Calculated properties

Cu$_2$CdGeTe$_2$Se$_2$ (001) (Fmm2, no. 42), terminated by half a layer of Cu, with 2 Se beneath and, on the other side, terminated by half a layer of Cu, with 2 Te beneath; r2SCAN+rVV10; mean surface energy: 0.45 J/m²; mean tensile surface stress averaged over directions: 0.1 N/m
ZrP2S6 (R3); r2SCAN+rVV10; electron density of states mass: 4.7 m_e; effective density of conduction states at 300 K: 2.6e+20 per cm³; distance to the next conduction band: 0.24 eV; hole mass: 1.7 m_e; hole density of states mass: 5.8 m_e; effective density of valence states at 300 K: 3.5e+20 per cm³
Sc$_8$N$_5$ (R$\bar{3}$m, no. 166); r2SCAN+rVV10; shear modulus: 71 GPa; Young's modulus: 180 GPa
hexagonal CdSe; rev-vdW-DF2; volume: 29.1 Å³/atom [measured: volume 28.05 Å³/atom (diffraction)]
Mg$_2$Be$_4$Se$_3$Te$_3$ (P3m1, no. 156), lattice parameters set to Cd$_2$Be$_4$Se$_3$Te$_3$ values; hybrid DFT (HSE06) (remark: doubtful: two programs disagree under PBEsol); electron effective mass: 0.24 m_e
Zn$_2$NiO$_3$ (P$\bar{3}$m1, no. 164); DFT-PBEsol (remark: doubtful); hole mass (harmonic mean over directions): 1.005 m_e
Ca5AgGa4 (P4/mmm); DFT (r2SCAN); unscreened plasma energy of free electrons: 5.76 eV; least unscreened plasma energy over polarisations: 5.10 eV; lowest plasmon: 11.20 eV; plasmonic quality −ε1/ε2 at 633 nm: 1.2; sunlight absorbed by an opaque piece: 30 %; daylight through a 10 nm film: 43 %
KTaP$_2$O$_6$(P$_2$O$_7$) (P2$_1$2$_1$2$_1$, no. 19), oxygen-site chlorine, site 4a: 0.1 0.4 0.92; hybrid DFT (HSE06) (remark: further charges may be stable); transition level above valence band (+1/0): 4.62 eV; transition level below conduction band (+1/0): 0.81 eV; transition level above valence band (0/-1): 5.01 eV; transition level below conduction band (0/-1): 0.42 eV
Ti2B (R-3m); DFT (r2SCAN) (remark: without LO-TO splitting); highest zone-center phonon: 552 cm-1
IrAlSi$_6$ (01$\bar{1}$5) (R$\bar{3}$m, no. 166); DFT (r2SCAN); surface energy: 1.28 J/m2
Pt5Ag3 (C2/m); DFT (r2SCAN); mean Bader charge (Pt): -0.12 e; mean Bader charge (Ag): 0.20 e
C$_{19}$H$_{15}$NOS$_2$ (P2$_1$, no. 4); r2SCAN+rVV10; electrons per atom (filled shells, C 2p): 2.8; band centre from the valence band top (filled shells, C 2p): -4.61 eV; electrons per atom (filled shells, H 1s): 0.7; band centre from the valence band top (filled shells, H 1s): -5.73 eV; electrons per atom (filled shells, O 2p): 4.7; band centre from the valence band top (filled shells, O 2p): -3.68 eV
Ni$_{12}$PtSb$_3$ (P4/mmm, no. 123); r2SCAN with spin–orbit coupling; spin magnetisation: 0.11 T
CoNi$_2$PdN (P4/mmm, no. 123); DFT (r2SCAN); permittivity at 633 nm (ε1): -2.9; permittivity at 633 nm (ε2): 16
BaAu2P4 (Fddd); r2SCAN with spin–orbit coupling (remark: The undoped crystal's own electrons and holes change the coefficient by 10 μV/K or more up to 10¹⁸ per cm³ at 600 K and up to 10¹⁹ at 900 K, and the second set's often at heavier doping and lower temperature too. Those values hang on the gap, and on giving electrons and holes the same relaxation time. r2SCAN usually makes a gap too narrow. HSE06 gives these bands a gap of 0.74 eV); undoped conductivity over relaxation time (300 K): 0.00043 ×10¹⁸ per Ω m s; undoped conductivity over relaxation time (600 K): 0.14 ×10¹⁸ per Ω m s; undoped conductivity over relaxation time (900 K): 1.2 ×10¹⁸ per Ω m s
IrRu$_7$ (Fm$\bar{3}$m, no. 225), +1.5% shear, axes [110] and [001]; DFT-PBEsol; density of states within about 0.2 eV of the Fermi level: 0.980 states/eV per atom; energy relative to the unstrained cell: 2.654 meV/atom; shear stress: 4.170 GPa
Y$_3$LuSc$_2$O$_9$ (P3m1, no. 156); DFT (r2SCAN); electron effective mass: 1.59 m_e
SrMg(SO$_4$)$_2$ (R$\bar{3}$, no. 148); DFT (r2SCAN); electron effective mass: 0.49 m_e
BaIrGa$_4$ (Pmma, no. 51); DFT (r2SCAN); states at Fermi level with spin-orbit coupling: 0.34 per eV per atom
monoclinic RbTaO3 (C2/m), electrons; HSE06 with spin–orbit coupling; Seebeck coefficient at 600 K (doping 1e+18 per cm³): -697 μV/K; Seebeck coefficient at 600 K (doping 1e+19 per cm³): -499 μV/K; Seebeck coefficient at 600 K (doping 1e+20 per cm³): -300 μV/K; Seebeck coefficient at 600 K (doping 1e+21 per cm³): -94 μV/K
αII-VO(PO$_4$); r2SCAN+rVV10; rms displacement at 298 K (V, c): 0.085 Å; rms displacement at 298 K (V, perpendicular to c): 0.066 Å; rms displacement at 298 K (P, c): 0.093 Å; rms displacement at 298 K (P, perpendicular to c): 0.061 Å; rms displacement at 298 K (O, c): 0.108 Å; rms displacement at 298 K (O, perpendicular to c): 0.088 Å
ZrSiTe (P4/nmm, no. 129); r2SCAN+rVV10; highest phonon frequency: 340 cm-1; mean phonon frequency: 191 cm-1; Debye temperature of the mean phonon frequency: 367 K; widest phonon gap: 9 cm-1; zero point energy: 35.6 meV/atom; isochoric specific heat at 298 K: 0.280 J/(g K)
CsYbBr3 (Pm-3m); r2SCAN+rVV10 (remark: has imaginary modes; without LO-TO splitting); highest zone-center phonon: 172 cm-1
cubic ZnS (100) on top of β-In$_2$S$_3$ (001); r2SCAN+rVV10; work of separation: 0.79 J/m²; shortest distance across: 2.42 Å; interface dipole: -0.05 eV